Simulation summary

PBEsol run on Ca2NiRhN2 (Pmmm) finished: phonon-limited resistivity at 300 K along the best direction = 3.96 μΩ cm, ratio of the highest to the lowest resistivity by direction = 24.01, phonon-limited resistivity at 77 K by Ziman's formula = 1.08 μΩ cm, rise of the phonon-limited resistivity with temperature at 300 K = 0.40 % per K, Drude lifetime of the electrons at 300 K = 28.1 fs, plasma energy in PBEsol = 4.93 eV
PBEsol run on LiCaLaN2 (P3m1) finished: least principal strain coefficient in a field along the polar axis = -8.5 pC/N, largest coupling of a shear thickness vibration = 56.7 %, largest transverse coefficient e31,f of a clamped film = 5.17 C/m², largest harvesting figure e31,f²/ε = 50.4 GPa
LDA run on TiSnSe4 (C2/m), sheet, 1 layer finished: cleavage energy = 0.3 J/m²
PBEsol run on uranium oxyselenide (P4/nmm) finished: energy to lift an f electron into the empty bands, in the Hubbard-I limit = 4.9 eV
r2SCAN+rVV10 run on Fe2SeS2 (Imm2) finished: density = 3.97 g/cm³, cohesive energy = 4.15 eV/atom
PBEsol run on BaAu (Pnma) finished: product of λ and the phonons' mean square energy = 21 meV², logarithmic mean energy of the phonons that couple = 6.8 meV
PBEsol run on TiTaGe2 (P4mm) finished: volume = 16 Å³ per atom
modified Tersoff (force field) run on hexagonal diamond silicon (P63/mmc), uniaxially strained by +2.4% along [11-20] finished: volume = 20 Å³ per atom [lab value: unstrained Si (Fd-3m): volume 20.02 Å³/atom (298 K, diffraction)]
r2SCAN run on CaPb2F6 (Immm) (remark: without LO-TO splitting) finished: top optical phonon = 340 cm⁻¹
HSE06 run on germanium carbide, two-dimensional crystal, parallel bilayer, C-on-Ge stacking finished: calculated smallest direct gap = 2.451 eV
r2SCAN run on Na2Sm3Hg2Tl2 (I4/mmm) finished: volume = 28 Å³ per atom
HSE06+D3 run on HfSeS (R3m) finished: calculated band gap = 1.1 eV
r2SCAN run on Re5Al4Si6 (I4) finished: density = 10.03 g/cm³, energy above competing phases = 44 meV/atom, cohesive energy = 5.74 eV/atom, states at Fermi level = 0.15 per eV per atom
r2SCAN+U run on GaV2O4 (I41md) finished: largest altermagnetic splitting = 0.33 eV, mean altermagnetic splitting = 0.049 eV
r2SCAN run on Ca2ZnAs2 (I4/mmm) finished: energy of formation = -1.0 eV per atom
r2SCAN with independent particles and r2SCAN's gap, at 589 nm run on Na3TlF6 (R3), gap: own, wavelength: 589, thickness: 500 finished: refractive index at 589 nm, if that lies below the direct gap = 1.51, birefringence at 589 nm, if that lies below the direct gap = 0.008
PBE run on Al2AsSb (P-4m2), -0.75% biaxial strain in the (001) plane finished: mean electron mass = 0.16 electron masses
r2SCAN+rVV10, from the optical spectrum run on Hf4C3Cl2 (P-3m1) finished: plasma energy of the free electrons = 3.14 eV
BEEF-vdW run on Ti7N8 (Fm-3m), compare: mixture finished: formation energy in BEEF-vdW = -1.521 eV per atom, spread of the formation energy over BEEF-vdW's ensemble = 0.224 eV per atom, spread of the energy above the mixture of its competing phases = 32 meV per atom, share of the ensemble in which it lies below the mixture of its competing phases = 30 %
r2SCAN+rVV10 run on Cs2AlBS4 (Fddd) finished: calculated band gap = 3.5 eV
PBE run on TlCr5Te8 (C2/m) finished: energy of formation = -0.2 eV per atom
LAK run on AlBAs2 (R3m) finished: calculated smallest direct gap = 1.112 eV
r2SCAN run on MnCrN2 (I-42d) finished: density = 5.08 g/cm³, energy above competing phases = 119 meV/atom, cohesive energy = 4.68 eV/atom, states at Fermi level = 0.16 per eV per atom
r2SCAN run on CaMg3Ge4P8 (P-4) finished: density = 2.96 g/cm³, cohesive energy = 3.53 eV/atom